Simulation summary

compound & symmetry & system & theory & remark & result & measured \\
\hline
CdZnTe$_{2}$ & P$\bar{4}$m2 & - & HSE06@PBE & - & calculated min. direct gap 1.731 eV & - \\
Cu2Sb-type MnAlGe & P4/nmm & - & LDA & - & formation energy from the elements -0.18 eV/atom & - \\
LiCa$_{4}$B$_{3}$N$_{6}$ & Im$\bar{3}$m & - & r2SCAN+rVV10 & - & V/N 12.6 Å^3/atom & volume 12.86 Å³/atom (diffraction) \\
Nb$_{2}$Mo$_{3}$ & R$\bar{3}$m & - & PET-OMat-S (machine-learned potential) & - & lowest zone-center optical phonon frequency (negative if imaginary) 193.7 cm⁻¹ & - \\
BP, doped with 10^18.87 cm⁻³ Be, grown at 1100 °C with anion share 0.33 & - & - & VASP (PBEsol with hybrid band edges) & - & log₁₀ of the free-hole density n$_{h}$ in cm⁻³ 18.60; acceptor ionization energy 0.0792 eV; log₁₀(compensating charge density/cm⁻³) 14.02; μ − μ$_{sat}$ -0.128 eV & - \\
N2S3Cl2 & P21 & - & r2SCAN+D4 & - & signed distance to the hull of all other phases (positive above) 315 meV per atom & - \\
AgCuTi$_{2}$ & P3m1 & - & r2SCAN & - & ρ 6.908 g/cm3; nearest-neighbor distance averaged over all atoms 2.696 Å; lattice parameter a 2.915 Å; unit-cell parameter c 8.728 Å; mean distance between the titanium site and the 12 closest atoms 2.840 Å & - \\
MoAl$_{12}$ & Im$\bar{3}$ & -3% uniaxial strain along [111], other dimensions held & SevenNet-0 (machine-learned potential) & - & total energy per atom referenced to zero strain 5.326 meV per atom; uniaxial stress σ (positive in tension) -3.454 GPa & - \\
Li$_{2}$MgHgSb$_{2}$ & P$\bar{4}$m2 & - & HSE06 & - & calculated energy gap 0.76 eV & - \\
WSeBr$_{4}$ & P$\bar{1}$ & - & r2SCAN+rVV10 & - & ρ 5.47 g/cm3; signed distance to the hull of all other phases (positive above) 12 meV per atom; E$_{coh}$ 3.36 eV/atom & - \\
VSe & P6$_{3}$/mmc & - & r2SCAN & not the ground state & magnetic moment per atom 1.49 μB per atom & - \\
CoSi$_{2}$ & Cmce & - & r2SCAN & - & V/N 12.2 Å^3/atom & CoSi2 (Fm-3m): volume 12.87 Å³/atom (diffraction) \\
Zr3Os4CuBe & C2/m & - & r2SCAN & - & ρ 12.85 g/cm3; E$_{coh}$ 6.72 eV/atom; DOS at the Fermi level 0.80 per eV per atom & - \\
Ta4AsP3 & C2 & - & PET-OMAD-S (machine-learned potential) & - & V/N 15.9 Å^3/atom & - \\
Ta$_{3}$Ru$_{2}$Al & P4/mmm & - & LDA & - & V/N 15.6 Å^3/atom & - \\
Ag$_{3}$SbS$_{3}$ & P2$_{1}$/c & - & r2SCAN & - & high-frequency dielectric constant ε$_{∞}$ (r2SCAN) 8.30 & - \\
Na$_{2}$CuSbCl$_{6}$ & R3 & - & HSE06 & - & calculated minimum vertical gap between the valence and conduction bands 3.68 eV & - \\
DyMoO$_{4}$Cl & C2/m & - & HSE06 & 4f levels left out & calculated energy gap 3.85 eV & - \\
pyrite-type SiN$_{2}$ & - & - & r2SCAN & - & TDDFT absorption depth at 30.4 nm 20.5 nm; TDDFT absorption depth at 58.4 nm 4.7 nm; R(30.4 nm) from TDDFT 2.31 %; R(58.4 nm) from TDDFT 47.9 % & - \\
Ba$_{3}$TiS$_{5}$ & I4/mcm & - & an optimally tuned hybrid (PBE-based) & - & tuned short-range Fock exchange fraction α 31.3 %; spread Ω of the Wannier function used in the optimal tuning 2.76 Å² & - \\
Ba2PtTiO6 & Fm-3m & (100) surface & r2SCAN & may be polar & surface energy σ 1.29 J/m2 & - \\
KMgSb & P4/nmm & - & HSE06 & - & calculated minimum vertical gap between the valence and conduction bands 1.87 eV; ρ 3.21 g/cm3 & - \\
ReSeBr$_{3}$ & C2/m & - & r2SCAN+rVV10 & - & ρ 6.65 g/cm3; E$_{coh}$ 3.42 eV/atom & - \\
Hg$_{2}$ZnTe$_{3}$ & I$\bar{4}$m2 & - & LDA & - & lowest zone-center optical phonon frequency (negative if imaginary) 22.09 cm⁻¹ & - \\